{"compound": "TaRh2Al", "space_group": "P4/mmm, tetragonal", "method": "PET-OMAD-S (machine-learned potential)", "lowest optical phonon at the zone centre (negative if imaginary) [cm⁻¹]": 126.2, "mean linear thermal expansion coefficient at 300 K [10⁻⁶/K]": 7.931, "mean Grüneisen parameter at 300 K": 1.900, "heat capacity at constant pressure at 300 K [J/(mol K)]": 93.52, "entropy at 298.15 K [J/(mol K)]": 123.80}
{"compound": "PtCuAl2", "space_group": "Fm-3m, cubic", "method": "DFT (PBEsol)", "lowest optical phonon at the zone centre (negative if imaginary) [cm⁻¹]": 101.8, "mean linear thermal expansion coefficient at 300 K [10⁻⁶/K]": 14.74, "mean Grüneisen parameter at 300 K": 2.666, "heat capacity at constant pressure at 300 K [J/(mol K)]": 95.64, "entropy at 298.15 K [J/(mol K)]": 135.44}
{"compound": "O3-type NaCoO2", "method": "DFT (PBEsol)", "lowest optical phonon at the zone centre (negative if imaginary) [cm⁻¹]": 197.7, "mean linear thermal expansion coefficient at 300 K [10⁻⁶/K]": 10.16, "thermal expansion coefficient across the c axis at 300 K [10⁻⁶/K]": 7.060, "thermal expansion coefficient along the c axis at 300 K [10⁻⁶/K]": 16.37, "mean Grüneisen parameter at 300 K": 1.365, "heat capacity at constant pressure at 300 K [J/(mol K)]": 75.48, "observed": "linear thermal expansion coefficient = 9.8 10⁻⁶/K (O3-type layered, powder, in the basal plane, 300 K, temperature-dependent synchrotron XRD), linear thermal expansion coefficient = 17.1 10⁻⁶/K (O3-type layered, powder, along c, 300 K, temperature-dependent synchrotron XRD)"}
{"compound": "InAlSe3", "space_group": "R3c, rhombohedral", "method": "PET-OMAD-S (machine-learned potential)", "lowest optical phonon at the zone centre (negative if imaginary) [cm⁻¹]": 66.00, "mean linear thermal expansion coefficient at 300 K [10⁻⁶/K]": 11.14, "mean Grüneisen parameter at 300 K": 1.336, "heat capacity at constant pressure at 300 K [J/(mol K)]": 119.70, "entropy at 298.15 K [J/(mol K)]": 178.85}
{"compound": "GaAl3As4", "space_group": "Cm, monoclinic", "method": "PET-OMAD-S (machine-learned potential)", "lowest optical phonon at the zone centre (negative if imaginary) [cm⁻¹]": 58.74, "mean linear thermal expansion coefficient at 300 K [10⁻⁶/K]": 1.988, "mean Grüneisen parameter at 300 K": 0.247, "heat capacity at constant pressure at 300 K [J/(mol K)]": 179.76, "entropy at 298.15 K [J/(mol K)]": 240.88}
{"compound": "NbMo", "space_group": "Imma", "method": "PET-OMAD-S (machine-learned potential)", "lowest optical phonon at the zone centre (negative if imaginary) [cm⁻¹]": 173.9, "mean linear thermal expansion coefficient at 300 K [10⁻⁶/K]": 6.038, "mean Grüneisen parameter at 300 K": 1.534, "heat capacity at constant pressure at 300 K [J/(mol K)]": 47.10, "entropy at 298.15 K [J/(mol K)]": 60.16}
{"compound": "SnPbSi2O8", "space_group": "Cmmm, orthorhombic", "method": "DFT (PBEsol)", "lowest optical phonon at the zone centre (negative if imaginary) [cm⁻¹]": 83.59, "mean linear thermal expansion coefficient at 300 K [10⁻⁶/K]": 5.130, "mean Grüneisen parameter at 300 K": 1.194, "heat capacity at constant pressure at 300 K [J/(mol K)]": 212.9, "entropy at 298.15 K [J/(mol K)]": 188.9}
{"compound": "MgScYAl", "space_group": "F-43m", "method": "PET-OMAD-S (machine-learned potential)", "lowest optical phonon at the zone centre (negative if imaginary) [cm⁻¹]": 179.1, "mean linear thermal expansion coefficient at 300 K [10⁻⁶/K]": 14.20, "mean Grüneisen parameter at 300 K": 1.361, "heat capacity at constant pressure at 300 K [J/(mol K)]": 94.60, "entropy at 298.15 K [J/(mol K)]": 125.76}
{"compound": "BaSrAuSb", "space_group": "F-43m, cubic", "method": "DFT (PBEsol)", "lowest optical phonon at the zone centre (negative if imaginary) [cm⁻¹]": 41.47, "mean linear thermal expansion coefficient at 300 K [10⁻⁶/K]": 19.92, "mean Grüneisen parameter at 300 K": 1.821, "heat capacity at constant pressure at 300 K [J/(mol K)]": 101.72, "entropy at 298.15 K [J/(mol K)]": 213.08, "birefringence (extraordinary less ordinary index)": 0.000}
{"compound": "SrZrN2", "space_group": "R-3m, rhombohedral", "method": "PET-OMAD-S (machine-learned potential)", "lowest optical phonon at the zone centre (negative if imaginary) [cm⁻¹]": 105.4, "mean linear thermal expansion coefficient at 300 K [10⁻⁶/K]": 11.78, "thermal expansion coefficient across the c axis at 300 K [10⁻⁶/K]": 10.26, "thermal expansion coefficient along the c axis at 300 K [10⁻⁶/K]": 14.81, "mean Grüneisen parameter at 300 K": 2.247, "heat capacity at constant pressure at 300 K [J/(mol K)]": 84.60}
{"compound": "CdAlSbTe", "space_group": "R3m, rhombohedral", "method": "DFT (PBEsol)", "lowest optical phonon at the zone centre (negative if imaginary) [cm⁻¹]": 35.60, "mean linear thermal expansion coefficient at 300 K [10⁻⁶/K]": 5.185, "mean Grüneisen parameter at 300 K": 0.588, "heat capacity at constant pressure at 300 K [J/(mol K)]": 94.72, "entropy at 298.15 K [J/(mol K)]": 159.96}
{"compound": "TaAu", "space_group": "P4/nmm", "method": "DFT (PBEsol)", "lowest optical phonon at the zone centre (negative if imaginary) [cm⁻¹]": 51.15, "mean linear thermal expansion coefficient at 300 K [10⁻⁶/K]": 9.166, "mean Grüneisen parameter at 300 K": 2.312, "heat capacity at constant pressure at 300 K [J/(mol K)]": 50.50, "entropy at 298.15 K [J/(mol K)]": 84.98}
{"compound": "Ta2TiC3", "space_group": "I4/mmm, tetragonal", "method": "PET-OMAD-S (machine-learned potential)", "lowest optical phonon at the zone centre (negative if imaginary) [cm⁻¹]": 125.1, "mean linear thermal expansion coefficient at 300 K [10⁻⁶/K]": 4.683, "mean Grüneisen parameter at 300 K": 1.460, "heat capacity at constant pressure at 300 K [J/(mol K)]": 108.30, "entropy at 298.15 K [J/(mol K)]": 112.14}
{"compound": "Ba2SrB2O6", "space_group": "R-3m", "method": "DFT (PBEsol)", "lowest optical phonon at the zone centre (negative if imaginary) [cm⁻¹]": 89.98, "mean electronic relative permittivity": 3.408, "mean linear thermal expansion coefficient at 300 K [10⁻⁶/K]": 11.28, "mean Grüneisen parameter at 300 K": 1.281, "heat capacity at constant pressure at 300 K [J/(mol K)]": 199.8, "entropy at 298.15 K [J/(mol K)]": 250.5}
{"compound": "Au2Sn", "space_group": "I4/mmm, tetragonal", "method": "PET-OMAD-S (machine-learned potential)", "lowest optical phonon at the zone centre (negative if imaginary) [cm⁻¹]": 75.78, "mean linear thermal expansion coefficient at 300 K [10⁻⁶/K]": 22.37, "thermal expansion coefficient across the c axis at 300 K [10⁻⁶/K]": 33.23, "thermal expansion coefficient along the c axis at 300 K [10⁻⁶/K]": 0.653, "mean Grüneisen parameter at 300 K": 3.209, "heat capacity at constant pressure at 300 K [J/(mol K)]": 78.54}
{"compound": "Zr3Te", "space_group": "Pm-3n, cubic", "method": "DFT (PBEsol)", "lowest optical phonon at the zone centre (negative if imaginary) [cm⁻¹]": 93.16, "mean linear thermal expansion coefficient at 300 K [10⁻⁶/K]": 11.76, "mean Grüneisen parameter at 300 K": 1.971, "heat capacity at constant pressure at 300 K [J/(mol K)]": 102.28, "entropy at 298.15 K [J/(mol K)]": 161.36}
{"compound": "CuTlSe2", "space_group": "P-4m2", "method": "PET-OMAD-S (machine-learned potential)", "lowest optical phonon at the zone centre (negative if imaginary) [cm⁻¹]": 47.21, "mean linear thermal expansion coefficient at 300 K [10⁻⁶/K]": 7.868, "mean Grüneisen parameter at 300 K": 0.825, "heat capacity at constant pressure at 300 K [J/(mol K)]": 96.88, "entropy at 298.15 K [J/(mol K)]": 170.76, "observed": "CuTlSe2 (I-42d): standard entropy = 176.1 J/(mol K) (298 K, EMF)"}
{"compound": "InAl2P3", "space_group": "I-4m2", "method": "r2SCAN meta-GGA", "lowest optical phonon at the zone centre (negative if imaginary) [cm⁻¹]": 90.85, "mean linear thermal expansion coefficient at 300 K [10⁻⁶/K]": 3.832, "mean Grüneisen parameter at 300 K": 0.599, "heat capacity at constant pressure at 300 K [J/(mol K)]": 127.50, "entropy at 298.15 K [J/(mol K)]": 143.58}
{"compound": "La2Zr2O7", "space_group": "C2/m, monoclinic", "method": "r2SCAN meta-GGA", "lowest optical phonon at the zone centre (negative if imaginary) [cm⁻¹]": 83.76, "mean linear thermal expansion coefficient at 300 K [10⁻⁶/K]": 0.262, "mean Grüneisen parameter at 300 K": 0.037, "heat capacity at constant pressure at 300 K [J/(mol K)]": 221.6, "entropy at 298.15 K [J/(mol K)]": 256.4, "observed": "La2Zr2O7 (Fd-3m): linear thermal expansion coefficient = 9.5 10⁻⁶/K (mean value)"}
{"compound": "BiPO4", "space_group": "I41/a, tetragonal", "method": "PET-OMAD-S (machine-learned potential)", "lowest optical phonon at the zone centre (negative if imaginary) [cm⁻¹]": 77.16, "mean linear thermal expansion coefficient at 300 K [10⁻⁶/K]": 11.21, "mean Grüneisen parameter at 300 K": 1.907, "heat capacity at constant pressure at 300 K [J/(mol K)]": 107.10, "entropy at 298.15 K [J/(mol K)]": 117.60, "observed": "BiPO4 (monoclinic, P21/c): standard entropy = 123 J/(mol K)"}
{"compound": "Ga2Te5", "space_group": "I4/m, tetragonal", "method": "PET-OMAD-S (machine-learned potential)", "lowest optical phonon at the zone centre (negative if imaginary) [cm⁻¹]": 70.23, "mean linear thermal expansion coefficient at 300 K [10⁻⁶/K]": 14.43, "thermal expansion coefficient across the c axis at 300 K [10⁻⁶/K]": 23.29, "thermal expansion coefficient along the c axis at 300 K [10⁻⁶/K]": -3.293, "mean Grüneisen parameter at 300 K": 0.726, "heat capacity at constant pressure at 300 K [J/(mol K)]": 170.87}
{"compound": "AgO", "space_group": "P42/mmc", "method": "DFT (PBEsol)", "lowest optical phonon at the zone centre (negative if imaginary) [cm⁻¹]": 117.6, "mean linear thermal expansion coefficient at 300 K [10⁻⁶/K]": 3.030, "mean Grüneisen parameter at 300 K": 0.407, "heat capacity at constant pressure at 300 K [J/(mol K)]": 43.88, "entropy at 298.15 K [J/(mol K)]": 58.26, "observed": "AgO (P21/c): heat capacity = 44 J/(mol K) (298 K), standard entropy = 57.82 J/(mol K) (298 K)"}
{"compound": "CaO", "space_group": "P63/mmc, hexagonal", "method": "DFT (PBEsol)", "lowest optical phonon at the zone centre (negative if imaginary) [cm⁻¹]": 200.4, "mean linear thermal expansion coefficient at 300 K [10⁻⁶/K]": 9.346, "thermal expansion coefficient across the c axis at 300 K [10⁻⁶/K]": 7.771, "thermal expansion coefficient along the c axis at 300 K [10⁻⁶/K]": 12.49, "mean Grüneisen parameter at 300 K": 1.217, "heat capacity at constant pressure at 300 K [J/(mol K)]": 42.08, "observed": "CaO (Fm-3m): linear thermal expansion coefficient = 14 10⁻⁶/K (ceramic, average), linear thermal expansion coefficient = 13 10⁻⁶/K (ceramic, 293 to 1273 K); CaO (cubic, Fm-3m): linear thermal expansion coefficient = 13.8 10⁻⁶/K (293 to 1273 K); CaO (lime, Fm-3m): Grüneisen parameter = 1.19 (298 K), heat capacity = 42.8 J/(mol K) (298 K)"}
{"compound": "BeCd2S3", "space_group": "I-4m2, tetragonal", "method": "DFT (PBEsol)", "lowest optical phonon at the zone centre (negative if imaginary) [cm⁻¹]": 47.28, "mean linear thermal expansion coefficient at 300 K [10⁻⁶/K]": 5.343, "mean Grüneisen parameter at 300 K": 0.640, "heat capacity at constant pressure at 300 K [J/(mol K)]": 132.12, "entropy at 298.15 K [J/(mol K)]": 177.66}